First-principles data

When Tl₃Er₂YS₆ [C2/m] is calculated with r²SCAN+rVV10 (remark: 4f levels left out), the hull distance is 0.0 meV per atom, the ρ is 6.71 g/cm^3 and the formation energy with SOC is -1.704 eV atom⁻¹. When LaScSi [I4/mmm] is calculated with r2SCAN, the ħω_p (intraband, unscreened) is 2.12 eV, the smallest principal Drude plasma energy ħω_p is 1.54 eV, the energy of the lowest plasmon mode is 13.38 eV, the opaque-surface solar absorptance α_sol is 52 %, the visible light transmission (VLT) through a 10 nm film is 27 % and the bandwidth of hyperbolic dispersion is 0.00 eV. We ran r2SCAN on Sr₂Rh₇P₆ [P4̄2₁m] and found that its nearest-neighbour P–P distance is 2.29 angstrom, its shortest Rh–P distance is 2.30 angstrom and its shortest Sr–P distance is 3.21 angstrom. When nickel orthosilicate spinel is calculated with r²SCAN+U, the ΔHf is -2.0 eV atom⁻¹. As measured, it has a formation enthalpy of -1390 kJ/mol (powder, 298.15 K). When ordered Mg₀.₅Zn₀.₅S [P3m1] (at 8 GPa) is calculated with r2SCAN, the volumetric strain is -9.103 %. We ran r2SCAN on Sr₃LaRhO₆ [R3̄c] (at 300 K) and found that its median mean free path Λ of thermal energy carriers is 20 nm, its thermal-conductivity-weighted median phonon group velocity is 2.7 km s⁻¹ and its median τ of heat-carrying phonons is 6.7 ps. We ran r2SCAN on Ca₃InO [Pm3̄m] and found that its ΔHf is -1.6 eV atom⁻¹. When VF3·3H2O [R3m] is calculated with HSE06, the largest magnitude of the magnetisation integrated over one V-centred atomic sphere is 1.53 μ_B. When LuScTa2O8 [C2] is calculated with LMBJ, the hole effective mass (harmonic mean over directions) is 3.106 m_e. When BOS [P1] is calculated with r²SCAN+rVV10, the elastic tensor component C45 is 0.5 GPa, the elastic tensor component C46 is 0.2 GPa and the elastic tensor component C56 is -3.3 GPa. When Ti3Se4 [P63/m] is calculated with r2SCAN, the cell volume per atom is 22 Å³/atom. We ran mBEEF on ordered Ga₀.₆Al₀.₄P₀.₆Sb₀.₄ [Imm2] and found that its calculated band-gap energy is 0.8 eV.